Computed values

r2SCAN predicts that monoclinic SnBeF4 in P2_1/m has a magnetic moment of 0.0 μ_B/atom.
r2SCAN predicts that SbBO3 in R3c has a ρ_calc of 4.24 g/cm3, an E_compound − E_competing phases of 77 meV atom⁻¹ and a cohesive energy (E_coh) of 5.37 eV atom⁻¹.
LDA predicts that gamma-titanium monoaluminide in P4/mmm has an average volume per atom of 15 Å³ per atom.
SevenNet-0 (machine-learned potential) predicts that orthorhombic TiHfSrBaO6 in Pmm2 has an average volume per atom of 14 Å³ per atom.
PET-OMAD, quasi-harmonic to first order (on a structure that the potential relaxed and DFT didn't) predicts that layered LiCoO2 in R-3m has a mean linear thermal expansivity at 300 K calculated with a machine-learned force field (MLFF) of 14.0 ×10⁻⁶ K⁻¹, an αa(300 K) from a machine-learned interatomic potential of 10.2 ×10⁻⁶ K⁻¹, a MLIP-predicted axial thermal expansion coefficient αb at 300 K of 10.2 ×10⁻⁶ K⁻¹ and an axial thermal expansivity (1/c)(dc/dT) at 300 K from an ML potential of 21.5 ×10⁻⁶ K⁻¹. When it is measured, the linear thermal expansion coefficient is 13 10⁻⁶/K (polycrystal, 95% dense, 323 to 673 K, dilatometry).
SevenNet-l3i5 (machine-learned potential) gives trigonal Zn2CaSb2 in P-3m1 (under biaxial strain of -2% in the (0001) plane) an average volume per atom of 26 Å³ per atom. As measured, unstrained Zn2CaSb2 (P-3m1) has a volume of 25.50 Å³/atom (diffraction).
r2SCAN predicts that tetragonal Ru2YAs2 in I4/mmm has a compression modulus of 147 GPa.
r2SCAN+rVV10 predicts that monoclinic Bi2TlCsS4 in Pm has a ΔHf of -0.7 eV atom⁻¹.
r2SCAN gives hexagonal GaInSeS in P6_3mc a maximum eigenvalue of the hole effective-mass tensor of 1.88 m_e, a splitting between the top two valence bands at the VBM of 1.25 eV, a minimum energy separation to the next conduction band for states near the CBM of 0.76 eV, a smallest separation ΔE_min to the next band for near-edge hole states of 1.03 eV and an electron effective mass averaged in the layer plane from r2SCAN of 0.17 m_e.
HSE06+D3 gives trigonal CaLi2O2 in P-3m1 a ΔHf of -2.5 eV atom⁻¹.
PBEsol predicts that rock-salt zirconium(IV) carbide (strained +1.12% in shear between [110] and [001]) has an electrical resistivity at 300 K of 16 μΩ cm. In the lab, unstrained ZrC (cubic (A1), Fm-3m) shows a resistivity of 42 μΩ cm.
mBJ predicts that 3C-carborundum (+1% uniaxial strain parallel to [001]) has an orientationally averaged effective hole mass (harmonic average) of 0.506 m_e. Experiment gives unstrained SiC (3C, F-43m) a hole mass of 0.45 m_e.
r2SCAN+rVV10 gives monoclinic SiO2 (silicon(IV) oxide) in C2/m (without spin polarization) a ρ_calc of 2.36 g/cm3 and a cohesive energy (E_coh) of 6.52 eV atom⁻¹. When SiO2 (phase not stated) is measured, the density is 2.6 g/cm³ (not fused silica) and the cohesive energy is 1864.9 kJ/mol (standard enthalpy of atomization).
PBE gives the rhombohedral Bi2SnMg(11-20) surface in R3m (film 7.3 angstroms in thickness) an electron work function of 4.5 eV.
r2SCAN predicts that GdPd2PtB in P4mm has a compression modulus of 163 GPa.
r2SCAN+rVV10 gives scheelite-type strontium molybdate(VI) in I4_1/a a ΔHf of -2.8 eV atom⁻¹. In experiments on it, the formation enthalpy is -370.3 kcal/mol (298 K).